With DD-r²SCANH, we obtain for Na2PS4Tl (#121) a theoretical Eg^dir of 4.502 eV. Calculations on MgSe2Sr (#160) with HSE12s yield a theoretical Eg^dir of 3.077 eV. Calculations on HgBr (I4/mmm) with GW (G0W0 from HSE06) yield a theoretical Eg^dir of 4.420 eV. With DD-r²SCANH, we obtain for GeO5Sc2 (#15) (+1% [010] uniaxial strain) a theoretical Eg^dir of 7.481 eV. With hybrid DFT (HSE06), we obtain for GeLiP (#160) a theoretical Eg^dir of 2.043 eV. Calculations on CdPb4Se5 (#139) with HSE12s yield a theoretical Eg^dir of 1.008 eV and a directionally averaged hole effective mass (harmonic mean) of 0.214 m₀. Calculations on a (010)-oriented surface of ordered Sc0.5Ga0.5N (#8) (t_film = 8.4 Å) with hybrid DFT (HSE06) yield a theoretical Eg^dir of 2.692 eV. Calculations on AgCd2GaSe4 (#8) with r²SCANh yield a theoretical Eg^dir of 0.627 eV. In the lab, AgCd2GaSe4 (Pmn21) shows a band gap of 1.7 eV (293 K, optical absorption edge). Calculations on BBrMg2N2 (#15) (pressurized to 2 GPa) with TASK yield a theoretical Eg^dir of 6.081 eV. With DFT-PBEsol, we obtain for BaAl2Ga2O7 (P63/m) (at 6 GPa) a theoretical Eg^dir of 4.303 eV. Calculations on Pb2SnTiO6 (Fm-3m) with HSEsol yield a theoretical Eg^dir of 3.676 eV. Calculations on Al6NP5 (#25) with hybrid DFT (HSE06) yield a theoretical Eg^dir of 1.256 eV.